Computed values

CuAu (101)–Y2SiO5 (001) (X2 oxyorthosilicate structure) interface
functional: r2SCAN+rVV10
interface distance d_int: 2.15 angstrom

Ti6MnP2 (P-62m)
functional: r²SCAN
interband contribution to ε2 at 3 eV: 17
interband contribution to ε2 at 5 eV: 8.5

Cs4MnSe4 (Ccce)
functional: r2SCAN+rVV10
phonon band center: 91 cm-1
first-moment Debye temperature: 175 K
max. phononic bandgap width: 81 cm-1
E_ZPE: 17.0 meV/atom
constant-volume specific heat capacity at 298 K: 0.242 J/(g K)

Cs3CaMg2Cl9 (P-3m1)
functional: HSE
computed bandgap energy: 6.38 eV

C7ScY12 (R-3, rhombohedral)
functional: r²SCAN
second-order elastic constant C15: -3.1 GPa

Co3GeMn2 (P-3m1, trigonal)
functional: r²SCAN
magnetization: 1.53 T
spin polarization P at the Fermi energy: 89 %

Al9Au4Y11 (Cmmm, orthorhombic)
functional: r²SCAN
Fermi-level DOS including spin-orbit effects: 0.50 per eV per atom

Ag3As2MgO8 (P1, triclinic)
functional: r2SCAN shifted to the HSE06 gap
long-wavelength limit of the optical refractive index n∞: 2.16
optical permittivity ε_opt: 4.65
refractive index n (λ = 589 nm): 1.63
static electronic birefringence: 0.227
refractive-index anisotropy at 589 nm: 0.711
optical absorption edge at 1 μm⁻¹ (direct transitions only): 1.32 eV

Mg2RhIn (I-4m2)
functional: r²SCAN
colour parameter L*: 78
a* coordinate in CIELAB color space: -1
yellowness (b*): 1
metric chroma C*ab: 1

Sr2Sc3Bi4 (P21/c)
functional: r2SCAN+rVV10
free-carrier plasma frequency: 0.82 eV
Fermi velocity vF (rms): 1.30 ×10⁵ m/s
bulk resistivity × electron mean free path: 105 ×10⁻¹⁶ Ω m²
minimum plasma energy ħω_p: 0.76 eV
highest plasma frequency ωp in any direction: 0.84 eV
electrical resistivity times electron mean free path (ρ·λ) for transport along the best axis: 98.9 ×10⁻¹⁶ Ω m²

Ba3Pd3Ge (Cmcm)
functional: r²SCAN
bandwidth of hyperbolic dispersion: 0.00 eV
mean ε2 over 800–2500 nm (interband only, no Drude term): 32

ordered Hf0.75Ti0.25O2 (P-1, triclinic), point defect O_{i}, at the allowed chemical potentials that minimize its formation energy
functional: r2SCAN with HSE06 band edges
ΔEf(q = +1) with the Fermi energy at the VBM: 1.76 eV
ΔEf(q = 0) with the Fermi energy at the VBM: 2.89 eV
ΔEf(q = -1) with the Fermi energy at the VBM: 5.34 eV
ΔEf(q = -2) with the Fermi energy at the VBM: 7.31 eV

AlC4Sc3 (Immm, orthorhombic)
functional: r²SCAN
ΔEf: -0.57 eV/atom

CdAlSbTe (Pmn21)
functional: DD-RSH-CAM with spin-orbit coupling
computed bandgap energy: 1.85 eV

glassy O-Si-N (36.4 at.% Si and 18.2 at.% N, balance O), point defect Cu_{Si}, average over sites
functional: HSE
remark: this method failed its lab check in oxides; a learned potential made the glass; HSE06 spreads holes too much in silica
(-/2-) thermodynamic transition level above the valence band edge: 2.24 eV
(-/2-) thermodynamic transition level below the conduction band edge: 3.22 eV

AlAu4LaZn2 (R-3m, rhombohedral)
functional: r²SCAN
free-carrier plasma frequency: 5.37 eV
Fermi velocity vF (rms): 8.14 ×10⁵ m/s
bulk resistivity × electron mean free path: 14.8 ×10⁻¹⁶ Ω m²
minimum plasma energy ħω_p: 3.64 eV
highest plasma frequency ωp in any direction: 6.05 eV
electrical resistivity times electron mean free path (ρ·λ) for transport along the best axis: 12.1 ×10⁻¹⁶ Ω m²

B4O14Sr5Te (P4/mnc, tetragonal)
functional: r²SCAN
principal component of the electric field gradient at the boron site: 2.68 ×10²¹ V/m²
B quadrupolar asymmetry parameter ηQ: 0.58
modulus of the boron nuclear quadrupole coupling e²Qq/h: 2.63 MHz
highest nuclear quadrupole resonance frequency of boron: 1.39 MHz
principal component of the electric field gradient at the tellurium site: -26.8 ×10²¹ V/m²
Te quadrupolar asymmetry parameter ηQ: 0.00

NiZr3 (P4/mmm, tetragonal)
functional: r²SCAN
remark: metallic, and in good metals electrons carry most of the heat
electronic thermal conductivity at 300 K from the Wiedemann–Franz law (PBEsol): 17 W/mK
Pugh's ratio B/G: 2.53
longitudinal elastic wave velocity (vl): 4.96 km s⁻¹
transverse sound velocity: 2.53 km s⁻¹
average sound velocity: 2.83 km s⁻¹
Debye temperature TD: 313 K
minimum phonon thermal conductivity: 0.77 W/mK

BeB2O4 (I-4), temperature: 300, grain: 20
functional: HSE
c-axis lattice thermal conductivity at 300 K from the Boltzmann transport equation with HSE06: 174.05 W/mK

cubic Cr2NiO4
functional: LDA
μ_spin(Ni): 1.07 Bohr magnetons
μ_spin(Cr): 1.99 Bohr magnetons
observed: Cr2NiO4 (Fddd): ordered moment 1.83 μB (for Ni, 2 K, neutron powder diffraction), ordered moment 1.49 μB (for Cr, 2 K, neutron powder diffraction)

CsNaP3 (Fmmm)
functional: r2SCAN+rVV10 shifted to the HSE06 gap
long-wavelength limit of the optical refractive index n∞: 2.69
optical permittivity ε_opt: 7.26
refractive index n (λ = 589 nm): 3.04
static electronic birefringence: 0.937
refractive-index anisotropy at 589 nm: 1.664
optical absorption edge at 1 μm⁻¹ (direct transitions only): 1.20 eV

ordered Mg0.75Zn0.25Se0.25Te0.75 (Cm, monoclinic), ε_biax = -1.5% in the (100) plane
functional: GGA-PBEsol
computed bandgap energy: 1.55 eV

Er2O7Sn2 (Fd-3m, cubic)
functional: r²SCAN
Bader volume averaged over Er sites: 12.8 Å^3
Bader volume averaged over Sn sites: 9.9 Å^3
Bader volume averaged over O sites: 13.2 Å^3

Ga2PdRh (P4/mmm, tetragonal)
functional: r²SCAN
nearest-neighbour bond length d(Rh–Ga): 2.61 angstrom
nearest-neighbour bond length d(Pd–Ga): 2.69 angstrom

Mo3Ni2N (P4132), neutral H interstitial, 24-atom cell
functional: r²SCAN
electronic density of states near the Fermi level (within about 0.4 eV): 0.541 states/eV per atom

α-quartz GeO2, N_{O}-Vac_{O}
functional: PBE0
remark: N_O–v_O(-1) has rearranged away from the named sites
E_bind for N_{O}′ + Vac_{O}^× ⇌ (N_{O}–Vac_{O})′ (positive if bound): 0.67 eV

MnVRh10 (Imm2)
functional: GGA-PBEsol
remark: not the ground state
total magnetic moment per atom: 0.11 μB per atom

BiMg2O6P (Pnma, orthorhombic), point defect O_{i}
functional: r2SCAN with HSE06 band edges
remark: further charges may be stable
no-phonon line energy for hole trapping by the defect in charge state -1: 2.88 eV
relaxation energy E_rel (hole capture, initial charge -1): 2.62 eV

Ag4F12Hg3K (Im-3, cubic)
functional: r²SCAN
Ag spin moment magnitude (with SOC): 0.17 Bohr magnetons
net spin magnetisation including spin-orbit coupling: 0.97 μB per formula unit

CrPdAu2 (P4/mmm)
functional: r²SCAN
compression modulus: 147 GPa

Cl3CrFRb2 (Immm, orthorhombic)
functional: r2SCAN+U+rVV10
ΔEf: -2.16 eV/atom

O5Se2Ti (C2/c, monoclinic)
functional: r2SCAN+U+rVV10
second-order elastic constant C11: 51.7 GPa
second-order elastic constant C12: 8.1 GPa
second-order elastic constant C13: 33.2 GPa
second-order elastic constant C22: 100 GPa
second-order elastic constant C23: 25.9 GPa
second-order elastic constant C33: 223 GPa